Measurements on unstrained CuGaO2 (Pna21) find a band gap of 1.47 eV (powder, diffuse reflectance absorption edge). CuGaO2 in Pna21 (-1.6% uniaxial strain along [001]) was studied in HSE06, where its calculated min. direct gap equals 1.329 eV and its median of the optical transition energies equals 7.081 eV. 9R-silicon was studied in r2SCAN, where its enthalpy of formation equals 0.01 eV atom⁻¹. Within r2SCAN+rVV10, Cs₂S₆Sc₂U in C2/m, #12 is found to have a valence band edge splitting ΔEv between spin channels of 1.38 eV and an energy of the other spin channel's band edge above the conduction band minimum of 0.49 eV. chromium tantalate in Pmc2₁, #26 was studied in r2SCAN+U (remark: the magnetic order is undecided), where its magnetic moment per atom equals 0.50 μB per atom. AuBr in P42/ncm was studied in r2SCAN+rVV10, where its root-mean-square displacement of Au along one axis at 298 K equals 0.151 Å and its root-mean-square displacement of Br along one axis at 298 K equals 0.165 Å. Al₂O₅Si in Pm, #6 was studied in r2SCAN, where its average atomic basin volume of aluminum from Bader analysis equals 3.4 Å³, its average atomic basin volume of silicon from Bader analysis equals 2.8 Å³ and its average atomic basin volume of oxygen from Bader analysis equals 15.3 Å³. Within r2SCAN+rVV10, tetragonal Fe₂B(101)/β-YSF(101̄0) is found to have a shortest distance across the interface of 1.99 Å and an interfacial dipole of -0.0510 eV. AsCoTe in P2₁3, #198 was studied in PBEsol (remark: doubtful), where its harmonic mean of the directional hole effective masses equals 0.337 m0. cubic strontium molybdate(IV) was studied in r2SCAN, where its max. atomic moment equals 0.77 Bohr magnetons, its μ_0M_s equals 0.00 T, its abs((N_↑ − N_↓)/(N_↑ + N_↓)) at EF equals 0.00 % and its magnetic energy difference ΔE = E_other − EFM (lowest-energy other order) equals -98 meV per magnetic atom. beta-tin selenide in Cmcm, #63 was studied in HSE06 + spin-orbit coupling, where its intrinsic charge-carrier density (ni, 300 K) equals 7.3e+14 cm^-3, its intrinsic charge-carrier density (ni, 600 K) equals 1.8e+17 cm^-3 and its intrinsic charge-carrier density (ni, 900 K) equals 1.8e+18 cm^-3. Within HSE06 + spin-orbit coupling, conduction-band electrons in wurtzite boron arsenide in P6₃mc, #186 is found to have a 900 K Seebeck coefficient when doped to 1e+18 carriers per cubic centimeter of -696 uV/K, a 900 K Seebeck coefficient when doped to 1e+19 carriers per cubic centimeter of -498 uV/K, a 900 K Seebeck coefficient when doped to 1e+20 carriers per cubic centimeter of -306 uV/K and a 900 K Seebeck coefficient when doped to 1e+21 carriers per cubic centimeter of -146 uV/K. Within r2SCAN, Br₉C₂CaPr₅ in Cm, #8 (remark: 4f moments left out) is found to have a magnetic moment per atom of 0.00 μB per atom. Within r2SCAN+rVV10, CsPtO2 in Cmcm is found to have an E_hull of 42 meV per atom, a cohesive energy Ec of 4.21 eV atom⁻¹, a volumetric mass density of 6.28 g/cc and a formation energy per atom including spin-orbit coupling of -1.069 eV atom⁻¹. C₃Ti₂V₂ in R3̄m, #166 was studied in r2SCAN, where its enthalpy of formation equals -0.80 eV atom⁻¹. Magnesium on the gallium site in Ga₃InO₆ in Cm, #8 (at (0.49, 0, 0.52), Wyckoff 2a) was studied in r2SCAN with HSE06 band edges (remark: The perfect crystal gains by a distortion that a defect or a carrier set off in another calculation, so it is probably unstable at 0 K, and these numbers are for the undistorted form), where its unpaired-electron count n_unp at a net charge of +2 equals 1, its unpaired-electron count n_unp at a net charge of +1 equals 0.00, its unpaired-electron count n_unp at a net charge of 0 equals 1 and its unpaired-electron count n_unp at a net charge of -1 equals 0.00. Within r2SCAN, BBrO₃Sr₂ in P3̄m1, #164 is found to have an E_hull of 0.0 meV per atom, a cohesive energy Ec of 5.78 eV atom⁻¹ and a volumetric mass density of 4.11 g/cc.